When Sr2Bi2O5 [Pnma] is calculated with r2SCAN (remark: without LO-TO splitting), the top zone-centre optical mode is 665 cm⁻¹.

When SrBi2O4 [I41] is calculated with r2SCAN (remark: without LO-TO splitting), the top zone-centre optical mode is 526 cm⁻¹.

When a sheet of Tl2O is calculated with optB88-vdW (remark: without LO-TO splitting), the top zone-centre optical mode is 385 cm⁻¹.

We ran MACE-MPA-0 (machine-learned potential) on Lu$_2$VNiO$_6$ [R$\bar{3}$, #148] (remark: without LO-TO splitting) and found that its top zone-centre optical mode is 673 cm⁻¹.

When Sc4TiAsTe2 [P2/m] is calculated with PBEsol (remark: not the ground state; without LO-TO splitting), the top zone-centre optical mode is 261 cm⁻¹.

When ordered CdBeSe$_{0.5}$Te$_{1.5}$ [P3m1, #156] is calculated with PBEsol (remark: without LO-TO splitting), the top zone-centre optical mode is 482 cm⁻¹.

Experiment gives CuInS2 (I-42d) a highest zone-centre phonon of 328 cm⁻¹ (infrared spectroscopy). We ran PBEsol on CuAu-ordered CuInS2 [P-4m2] (remark: without LO-TO splitting) and found that its top zone-centre optical mode is 304 cm⁻¹.

We ran r2SCAN on Nb3B2 [P4/mbm] (remark: without LO-TO splitting) and found that its top zone-centre optical mode is 648 cm⁻¹.

We ran MACE-MPA-0 (machine-learned potential) on NbCuB [P$\bar{6}$2m, #189] (remark: without LO-TO splitting) and found that its top zone-centre optical mode is 419 cm⁻¹.

When ZrMnPd$_6$ [P4/mmm, #123] is calculated with MACE-MPA-0 (machine-learned potential) (remark: without LO-TO splitting), the top zone-centre optical mode is 192 cm⁻¹.

We ran HISS on BaSiF$_6$ (barium fluosilicate) [R$\bar{3}$m, #166] (+2% [0001] uniaxial strain) (remark: without LO-TO splitting) and found that its top zone-centre optical mode is 733 cm⁻¹.

When VTe$_2$ (vanadium(IV) telluride) [P$\bar{3}$m1, #164] is calculated with BEEF-vdW (remark: doubtful: it relaxed to a cell whose proportions differ from the given one's by over 8%; without LO-TO splitting), the top zone-centre optical mode is 260 cm⁻¹.

We ran MACE-MPA-0 (machine-learned potential) on LaNiGa [P-6m2] (remark: without LO-TO splitting) and found that its top zone-centre optical mode is 160 cm⁻¹.

When CuGa$_4$AlTe$_8$ [P$\bar{4}$2m, #111] is calculated with r2SCAN+rVV10 (remark: without LO-TO splitting), the top zone-centre optical mode is 319 cm⁻¹.

We ran BLYP+U on AlVO$_4$ (aluminium orthovanadate) [F$\bar{4}$3m, #216] (+2% biaxial strain in (001), no Poisson relaxation) (remark: without LO-TO splitting) and found that its top zone-centre optical mode is 944 cm⁻¹.

We ran MACE-MPA-0 (machine-learned potential) on Sc$_2$RuPd [P4/mmm, #123] (remark: without LO-TO splitting) and found that its top zone-centre optical mode is 284 cm⁻¹.